Simulation summary

Q: What does rSCAN give for ScAgCd2 (Fm-3m, No. 225) (+1.6% (111) biaxial strain, out-of-plane dimension fixed)?
A: The density of states N(E) averaged over approximately E_F ± 0.2 eV is 0.450 states/eV per atom and the average Fermi velocity is 5.949 10⁵ m/s.

Q: What does DFT (LDA) give for TiNb2RuN4 (P-3m1, No. 164)?
A: The density of states N(E) averaged over approximately E_F ± 0.2 eV is 0.629 states/eV per atom.

Q: What does mBEEF give for Fe2IrRh3Pt3 (Cm, No. 8) (remark: not the ground state)?
A: The density of states N(E) averaged over approximately E_F ± 0.2 eV is 1.036 states/eV per atom, the degree of spin polarisation around E_F is 0.41 % and the maximum spin magnetic moment on a single atom is 3.315 μ_B.

Q: What does DFT-HSE06 give for SrCoZnGa2 (P4/mmm, No. 123)?
A: The density of states N(E) averaged over approximately E_F ± 0.2 eV is 0.537 states/eV per atom.

Task: estimate the DFT (LDA) result for Sc2FeAlC (P4/mmm, No. 123).
Answer: density of states N(E) averaged over approximately E_F ± 0.2 eV 0.550 states/eV per atom, Hill-averaged shear modulus G_H 87.28 GPa, Young's modulus E in the Hill approximation 218.0 GPa, C11 297.1 GPa, C12 22.93 GPa and C13 73.86 GPa

Task: estimate the r2SCAN+rVV10 result for Hf2CrN3 (Immm, No. 71) ((001) plane strained biaxially by -1.5%).
Answer: density of states N(E) averaged over approximately E_F ± 0.2 eV 0.239 states/eV per atom, degree of spin polarisation around E_F -8.60 % and maximum spin magnetic moment on a single atom 2.644 μ_B

Q: What does GAM give for the (110) surface of Rh3Co7 (Amm2) (7.8 Å film)?
A: The density of states N(E) averaged over approximately E_F ± 0.2 eV is 1.060 states/eV per atom, the degree of spin polarisation around E_F is -71.60 % and the maximum spin magnetic moment on a single atom is 2.041 μ_B.

Q: What does WC give for Ti3Fe4In (P4/mmm, No. 123)?
A: The density of states N(E) averaged over approximately E_F ± 0.2 eV is 0.762 states/eV per atom.

Task: estimate the DFT-r2SCAN result for TaMoO4 (Cmmm, No. 65).
Answer: density of states N(E) averaged over approximately E_F ± 0.2 eV 0.574 states/eV per atom

Q: What does DFT (LDA) give for Ru2Al (P-3m1, No. 164) (constrained to the Cu2Al lattice)?
A: The density of states N(E) averaged over approximately E_F ± 0.2 eV is 1.105 states/eV per atom, the degree of spin polarisation around E_F is 1.31 % and the maximum spin magnetic moment on a single atom is 0.439 μ_B.

Q: What does DFT-HSE06 give for VZn5Ag2 (I4/mmm, No. 139) (constrained to the VAu5Ag2 lattice)?
A: The density of states N(E) averaged over approximately E_F ± 0.2 eV is 0.319 states/eV per atom, the degree of spin polarisation around E_F is -28.38 % and the maximum spin magnetic moment on a single atom is 2.236 μ_B.

Task: estimate the optB88-vdW result for Li2AuSi (F-43m).
Answer: density of states N(E) averaged over approximately E_F ± 0.2 eV 0.263 states/eV per atom and average Fermi velocity 9.428 10⁵ m/s

Q: What does DFT-HSE06 give for YHfPt2 (P4/mmm, No. 123)?
A: The density of states N(E) averaged over approximately E_F ± 0.2 eV is 0.480 states/eV per atom and the average Fermi velocity is 6.392 10⁵ m/s.

Task: estimate the DFT-r2SCAN result for the (110) surface of Nb5In (P4/mmm, No. 123) (film 9.6 angstroms in thickness).
Answer: density of states N(E) averaged over approximately E_F ± 0.2 eV 1.091 states/eV per atom

Task: estimate the r2SCAN+rVV10 result for TiIrCuAl (F-43m, No. 216).
Answer: density of states N(E) averaged over approximately E_F ± 0.2 eV 0.774 states/eV per atom, average Fermi velocity 2.991 10⁵ m/s, direction-averaged Drude plasma frequency 3.934 eV and ρ × λ (directional average) 10.56 10⁻¹⁶ Ω m²

Q: What does DFT-r2SCAN give for Ca2Au2PSb (P3m1, No. 156) (pressurized to 1 GPa)?
A: The density of states N(E) averaged over approximately E_F ± 0.2 eV is 0.106 states/eV per atom.

Q: What does DFT-PBEsol give for ordered Sn0.125Ge0.625Si0.25 (R3m, No. 160)?
A: The density of states N(E) averaged over approximately E_F ± 0.2 eV is 0.029 states/eV per atom.

Task: estimate the DFT-PBEsol result for the (110) surface of V3Ir (Fm-3m) (4.2 Å film).
Answer: density of states N(E) averaged over approximately E_F ± 0.2 eV 1.058 states/eV per atom

Task: estimate the rMS-RPBEl result for W2CrMo (P4/mmm, No. 123).
Answer: density of states N(E) averaged over approximately E_F ± 0.2 eV 0.492 states/eV per atom and average Fermi velocity 5.407 10⁵ m/s

Q: What does DFT-HSE06 give for Ni2Ga2Al (P-3m1, No. 164)?
A: The density of states N(E) averaged over approximately E_F ± 0.2 eV is 0.213 states/eV per atom.

Task: estimate the DFT-PBEsol result for a (100) surface slab of IrCu (roughly 11 Å in thickness, corresponding to a {111} face of the cubic parent).
Answer: density of states N(E) averaged over approximately E_F ± 0.2 eV 1.259 states/eV per atom

Q: What does LDA (VWN) give for InMn2Rh3 (P4/mmm, No. 123)?
A: The density of states N(E) averaged over approximately E_F ± 0.2 eV is 0.627 states/eV per atom, the degree of spin polarisation around E_F is 75.53 % and the maximum spin magnetic moment on a single atom is 3.356 μ_B.

Task: estimate the DFT-r2SCAN result for a (101) surface slab of ScAgAs2 (roughly 11 angstroms thick, using the ordered phase's crystallographic axes).
Answer: density of states N(E) averaged over approximately E_F ± 0.2 eV 0.409 states/eV per atom

Task: estimate the DFT-HSE06 result for CdNi (R-3m).
Answer: density of states N(E) averaged over approximately E_F ± 0.2 eV 0.549 states/eV per atom

Task: estimate the DFT-HSE06 result for Y2ZnAl3 (P3m1, No. 156).
Answer: density of states N(E) averaged over approximately E_F ± 0.2 eV 0.371 states/eV per atom

Task: estimate the optPBE-vdW result for Ti6Si2C (P4/mmm, No. 123).
Answer: density of states N(E) averaged over approximately E_F ± 0.2 eV 1.141 states/eV per atom

Task: estimate the DFT-PBEsol result for PtZn7 (Fm-3m, No. 225) ((110) plane strained biaxially by +1%).
Answer: density of states N(E) averaged over approximately E_F ± 0.2 eV 0.235 states/eV per atom

Task: estimate the r2SCAN+D3(BJ) result for MoReS2Se2 (Pm).
Answer: density of states N(E) averaged over approximately E_F ± 0.2 eV 0.485 states/eV per atom

Task: estimate the DFT-r2SCAN result for D022 VAl3 (I4/mmm, No. 139) ((110) plane strained biaxially by +1%).
Answer: density of states N(E) averaged over approximately E_F ± 0.2 eV 0.217 states/eV per atom, average Fermi velocity 2.029 10⁵ m/s, E(ε) − E(0) 3.056 meV/atom and half-trace of the in-plane stress tensor (compression negative) 3.308 GPa

Task: estimate the LDA (VWN) result for ZrNi2Si2 (I4/mmm) (at 7.5 GPa).
Answer: density of states N(E) averaged over approximately E_F ± 0.2 eV 0.583 states/eV per atom

Task: estimate the HISS result for CaTiCu2Ge (I-4m2, No. 119).
Answer: density of states N(E) averaged over approximately E_F ± 0.2 eV 0.285 states/eV per atom

As measured, PrMnSi (Pmmn) has an ordered moment of 2.86 μB (for Mn, 2 K, neutron powder diffraction).
Q: What does DFT-HSE06 give for PrMnSi (P4/nmm, No. 129)?
A: The density of states N(E) averaged over approximately E_F ± 0.2 eV is 0.779 states/eV per atom, the degree of spin polarisation around E_F is 36.07 % and the maximum spin magnetic moment on a single atom is 2.490 μ_B.